1. SrInAlGe₂ (#156), (11-20) facet, 6.5 Å slab: HSE12s (remark: doubtful: the gap is so narrow that the bands may be crossed or inverted) calculated min. direct gap 0.147 eV
2. B₂NP (#26), (100) biaxial strain, ε = -2.4%: TASK calculated min. direct gap 1.040 eV
3. Bi₂Si₂O₇ (#12): evGW0@r2SCAN calculated min. direct gap 4.071 eV
4. α-quartz GeO2 (P3121), -1.5% biaxial strain in the (0001) plane: DFT (r2SCAN) calculated min. direct gap 4.290 eV [measured: unstrained GeO2 (hexagonal, quartz type, P3121): band gap 6.6 eV]
5. LuGaAl2O6 (R3m): hybrid DFT (HSE06) calculated min. direct gap 4.643 eV
6. Sr₂ScO₃Cl (#129), -1.5% uniaxial strain parallel to [110]: DFT (r2SCAN) calculated min. direct gap 4.804 eV
7. Cu2ZnSiSSe3 (Cm): DFT-PBEsol calculated min. direct gap 0.579 eV
8. YGaF₆ (#225), +2% biaxial strain parallel to (001), zero out-of-plane strain: hybrid DFT (HSE06) calculated min. direct gap 8.694 eV
9. CdHgSe₂ (#8), (010) facet, 4.3 Å slab: hybrid DFT (HSE06) calculated min. direct gap 2.251 eV
10. Ba₃Se₂Te (#164): DFT (LDA) calculated min. direct gap 1.708 eV
11. ZnAl₄Sb₄S (#160): hybrid DFT (HSE06) calculated min. direct gap 1.084 eV, reciprocal of the direction-averaged inverse hole effective mass 0.232 m0
12. Cu₂ZnBr₄ (#121): HSEsol calculated min. direct gap 2.714 eV
13. Ruddlesden-Popper Ba2SnO4 (I4/mmm), +4.5% shear strain between [110] and [001]: WC calculated min. direct gap 3.074 eV
14. SiO2 (C2221), at 4 GPa: DFT (LDA) calculated min. direct gap 5.709 eV [measured: SiO2 (P42/mnm) at ambient pressure: optical gap 8.75 eV (single crystal, 290 K, optical absorption threshold)]
15. Bi₂Ge₃O₉ (#176): DFT-PBEsol calculated min. direct gap 2.932 eV
16. CsRb₂Na₃Sb₂ (#166): hybrid DFT (HSE06) calculated min. direct gap 0.910 eV